First-principles data

When PaIBr (C2/m, no. 12) is calculated with HSE, the calculated lowest direct bandgap is 0.52 eV. We ran HSE on Ba3PtO4 (P-1, no. 2) and found that its calculated lowest direct bandgap is 2.02 eV and its calculated E_g^SOC is 1.88 eV. When PbSbO(PO4) (P-1, no. 2) is calculated with r²SCAN, the calculated lowest direct bandgap is 3.83 eV and the calculated E_g^SOC is 3.05 eV. When CaZn2N2 (P-3m1, no. 164) is calculated with HSE, the calculated lowest direct bandgap is 1.86 eV, the volumetric mass density is 5.36 g/cm3 and the E_hull (compound itself excluded from the hull) is -51 meV per atom. Measurements on it find a band gap of 1.8 eV (trigonal P-3m1, powder, 300 K, diffuse reflectance). We ran HSE on Zr3SnO8 (P-43m) and found that its calculated lowest direct bandgap is 5.83 eV and its calculated E_g^SOC is 5.77 eV. When FeSO4·2H2O (Pccn, no. 56) is calculated with HSE, the calculated lowest direct bandgap is 4.27 eV. When Mg5In4Ga2O8(PO4)4 (C2/m, no. 12) is calculated with HSE, the calculated lowest direct bandgap is 4.73 eV and the calculated E_g^SOC is 4.73 eV. When BaLaGaHfO6 (R3) is calculated with HSE, the calculated lowest direct bandgap is 6.23 eV and the calculated E_g^SOC is 6.12 eV. We ran r²SCAN on Ba3VO6 (Cmc21) and found that its calculated lowest direct bandgap is 0.59 eV. We ran HSE on Sr2GaTaO6 (I4/m) and found that its calculated lowest direct bandgap is 5.70 eV. We ran HSE on KYSiS4 (P21, no. 4) and found that its calculated lowest direct bandgap is 3.91 eV and its calculated E_g^SOC is 3.87 eV. When La2TiVO6 (C2/m, no. 12) is calculated with HSE, the calculated lowest direct bandgap is 1.97 eV, the volumetric mass density is 6.41 g/cm3 and the E_hull (compound itself excluded from the hull) is 11 meV per atom. When Tl2TiSb2Se6 (C2/m) is calculated with HSE, the calculated lowest direct bandgap is 1.05 eV, the calculated E_g^SOC is 0.97 eV and the calculated smallest direct gap including spin–orbit coupling (SOC) is 1.01 eV. When AgIn5Te8 (P-42m, no. 111) is calculated with HSE, the calculated lowest direct bandgap is 1.10 eV, the calculated E_g^SOC is 0.87 eV and the calculated smallest direct gap including spin–orbit coupling (SOC) is 0.87 eV. In experiments on it, the band gap is 1.11 eV (optical). In experiments on AgIn5Te8 (alloy, I-42m), the band gap is 0.99 eV (UV-vis absorption). When CsLi2(NH2)3 (Cmcm, no. 63) is calculated with HSE, the calculated lowest direct bandgap is 3.68 eV and the calculated E_g^SOC is 3.68 eV. When Sr3Ag2Fe2O5Se2 (I4/mmm) is calculated with HSE, the calculated lowest direct bandgap is 2.19 eV. When C12H8CdN2O4S (P-421m, no. 113) is calculated with HSE, the calculated lowest direct bandgap is 3.28 eV and the calculated E_g^SOC is 3.28 eV. When C4H6O2N2 (Pc) is calculated with r2SCAN+rVV10, the calculated lowest direct bandgap is 5.46 eV. We ran HSE on Rb2Ag4S3 (C2/m, no. 12) and found that its calculated lowest direct bandgap is 0.94 eV and its calculated E_g^SOC is 0.93 eV. We ran HSE on ordered Cd0.2Zn0.8O (I-4m2, no. 119) and found that its calculated lowest direct bandgap is 1.89 eV and its calculated E_g^SOC is 1.88 eV. We ran HSE on Mn12O17F7 (P1, no. 1) and found that its calculated lowest direct bandgap is 1.10 eV. We ran HSE on Ni3Sn(PO4)4 (Pm, no. 6) and found that its calculated lowest direct bandgap is 0.85 eV. When Sc(NH3)Br3 (P-1, no. 2) is calculated with HSE, the calculated lowest direct bandgap is 4.32 eV and the calculated E_g^SOC is 4.21 eV. We ran HSE on C12H24MgO2 (P-1) and found that its calculated lowest direct bandgap is 4.73 eV and its calculated E_g^SOC is 4.67 eV.